Simulation summary

CaScAu4 (P4/mmm)
functional: r²SCAN
Ca 3d partial density of states at the Fermi level per eV per Ca atom: 0.46
Sc 3d partial density of states at the Fermi level per eV per Sc atom: 0.88
Au 5d partial density of states at the Fermi level per eV per Au atom: 0.038

W, diffusion of tungsten-site gallium via tungsten vacancies
functional: r²SCAN
migration energy (E_m) for three-dimensional transport: 2.22 eV
max. E_TS over solute jumps: 0.29 eV
Q (diffusion): 5.45 eV
energy of vacancy formation: 3.67 eV
solute–vacancy binding energy E_b (E_b > 0 for attraction): 0.44 eV

La6Ni6P17 (I-43m)
functional: r²SCAN
single-crystal elastic constant C11: 209 GPa
single-crystal elastic constant C12: 55.2 GPa
single-crystal elastic constant C44: 57.1 GPa

TiW2NbC4 (Pmm2)
functional: GGA-PBEsol
lowest zone-center optical phonon frequency (negative if imaginary): 74.14 cm-1

Rh7Pd (Fm-3m)
functional: r²SCAN
Rh 4d orbital occupancy per atom: 8.1
mean energy of the filled rhodium 4d states measured from the Fermi level: -2.99 eV
Pd 4d orbital occupancy per atom: 9.1
mean energy of the filled palladium 4d states measured from the Fermi level: -3.76 eV

beta-Zr2O(PO4)2
functional: r²SCAN
electron effective mass along b: 1.2 m₀
electron effective mass along a: 1.5 m₀

AgZn2GaSe4(1 0 1) surface (I-42m), terminated by a half-occupied layer of Ag over Se, from the bulk band edges
functional: r²SCAN
surface electron affinity χ: 4.42 eV

Mg5Ni6Ge (Immm)
functional: r²SCAN
electronic density of states at the Fermi level N(E_F): 0.59 per eV per atom

InRuF6 (R-3)
functional: r²SCAN
volume: 13.4 Å3/atom

ScRh4 (I4/m)
functional: r²SCAN
Sc 3d orbital occupancy per atom: 1.8
mean energy of the filled scandium 3d states measured from the Fermi level: -2.53 eV
Rh 4d orbital occupancy per atom: 8.2
mean energy of the filled rhodium 4d states measured from the Fermi level: -2.69 eV

Ga (R-3m), at 3 GPa
functional: GGA-PBEsol
remark: without LO-TO splitting
highest Γ-point phonon frequency: 302 cm-1
expt.: Ga (Cmce) at ambient pressure: highest zone-centre phonon = 246 cm⁻¹ (Raman scattering)

MgCdSeS (R3m)
functional: r2SCAN+rVV10 and r2SCAN
dominant Raman mode frequency: 55 cm-1
strongest Raman peak area as % of total spectral area: 70
Raman scattering efficiency of the most intense mode: 430 ×10⁻⁹ per cm per sr
Raman scattering efficiency dS/dΩ summed over all modes: 610 ×10⁻⁹ per cm per sr
mean optical dielectric constant: 4.93